Simulation summary

We ran vdW-DF3-opt2 on L12 Cu3Au and found that its bulk modulus is 151 GPa. Experimentally, it has a bulk modulus of 152 GPa.
We ran r²SCAN on CaTiTaIr2 (I-4m2, tetragonal) and found that its bulk modulus is 153 GPa.
When Ba2Ta5Nb3O12 (Fmmm, orthorhombic) is calculated with SevenNet-l3i5 (machine-learned potential), the bulk modulus is 171 GPa.
When Ba5Pd6 (Cmmm, orthorhombic) is calculated with r²SCAN, the bulk modulus is 38 GPa.
When VFeRhGa (F-43m, cubic) is calculated with r²SCAN, the bulk modulus is 196 GPa.
When ZnHg4S2Te3 (R3m, rhombohedral) is calculated with PET-OMat-S (machine-learned potential), the bulk modulus is 40 GPa.
When orthorhombic LaGaO3 is calculated with PBE, under hydrostatic pressure, the bulk modulus is 153 GPa. When it is measured, the bulk modulus is 172 GPa (isothermal equation of state from diffraction to 2.2 GPa).
We ran PET-OMat-S (machine-learned potential) on InGa2B3As6 (P3m1, trigonal) and found that its bulk modulus is 77 GPa.
When CdInPTe (R3m, rhombohedral) is calculated with LDA, the bulk modulus is 57 GPa.
We ran PBEsol on Sc2OsCu (P4/mmm) and found that its bulk modulus is 126 GPa.
When CdIn2HfO6 (R3) is calculated with PBEsol, the bulk modulus is 161 GPa.
We ran r2SCAN+rVV10 on HgZn2Te3 (Cc) and found that its bulk modulus is 49 GPa.